| compound | symmetry | case | functional | remark | net moment [μB per atom] | measured |
|---|---|---|---|---|---|---|
| BaSrCrO4 | P21/m | - | r2SCAN+U | - | 0.00 | - |
| cubic Co-Ni compound Co7Ni | Fm-3m, no. 225 | - | DFT (r2SCAN) | - | 1.69 | - |
| Tl2VBr4Cl2 | C2/m | - | r2SCAN+U+rVV10 | - | 0.00 | - |
| rhombohedral scandium aluminate | R-3, no. 148 | - | DFT (r2SCAN) | - | 0.00 | - |
| tetragonal Fe-Rh-Co compound FeRhCo2(100) surface | I-4m2, no. 119 | thickness t = 7.2 Å | hybrid DFT (HSE06) | - | 2.02 | - |
| orthorhombic BCCo2Y | Cmcm, no. 63 | - | DFT (r2SCAN) | - | 0.00 | - |
| Zr2TiMo4CrN3 | P4/mmm | - | DFT (PBEsol) | - | 0.00 | - |
| monoclinic chromium tin sulfide (Cr2Sn2S5) | C2/m, no. 12 | - | r2SCAN+rVV10 | the magnetic order is undecided | 0.67 | - |
| L12 PtNi3 | Pm-3m | - | DFT-LDA | - | 0.52 | saturation moment per atom = 0.415 μB (Cu3Au type, 0 K, ordered state) |
| chalcopyrite silver gallium telluride | - | - | DFT (r2SCAN) | - | 0.00 | - |
| orthorhombic Ca-Gd-Ir compound Ca2GdIr | Cmcm, no. 63 | - | DFT (r2SCAN) | - | 1.85 | - |
| elpasolite cesium sodium iron chloride | - | - | revTPSS | - | 0.50 | - |
| rhombohedral GeSY2 | R-3m, no. 166 | - | DFT (r2SCAN) | - | 0.00 | - |
| monoclinic GaO6Sb3 | P21, no. 4 | - | r2SCAN+rVV10 | - | 0.00 | - |
| SrNiAlSi2 | P4/nmm | - | DFT (r2SCAN) | - | 0.00 | - |
| tetragonal manganese copper gallium nitride (Mn4Cu2Ga2N) | I4/mmm, no. 139 | - | DFT (r2SCAN) | - | 0.04 | - |
| tetragonal cerium antimonide (Ce2Sb) | I4/mmm, no. 139 | - | r2SCAN+rVV10 | - | 0.05 | - |
| rhombohedral Ni-Pd-Au compound NiPd12Au6 | R-3, no. 148 | - | DFT (r2SCAN) | - | 0.19 | - |
| tetragonal tricalcium silicate | I4/mcm, no. 140 | - | DFT (r2SCAN) | - | 0.00 | - |
| tetragonal Cl5MoORb2 | I4mm, no. 107 | biaxial ε∥ = +2%, (110) plane | PBEsol+U+SOC | - | 0.11 | - |
| MnFeNi4GaSi | P4/mmm | 1 + 1 superlattice | mBEEF | - | 1.09 | - |
| cubic Mn-Co-In compound Mn2CoIn | F-43m, no. 216 | - | DFT (PBEsol) | doubtful | 0.49 | saturation moment per atom = 0.475 μB (polycrystal, 5 K, SQUID) |
| monoclinic AmClH2O2 | P21/m, no. 11 | - | DFT (r2SCAN) | - | 0.00 | - |
| orthorhombic rubidium titanium bromide (Rb2TiBr5) | Pmmm, no. 47 | - | r2SCAN+U+rVV10 | - | 0.00 | - |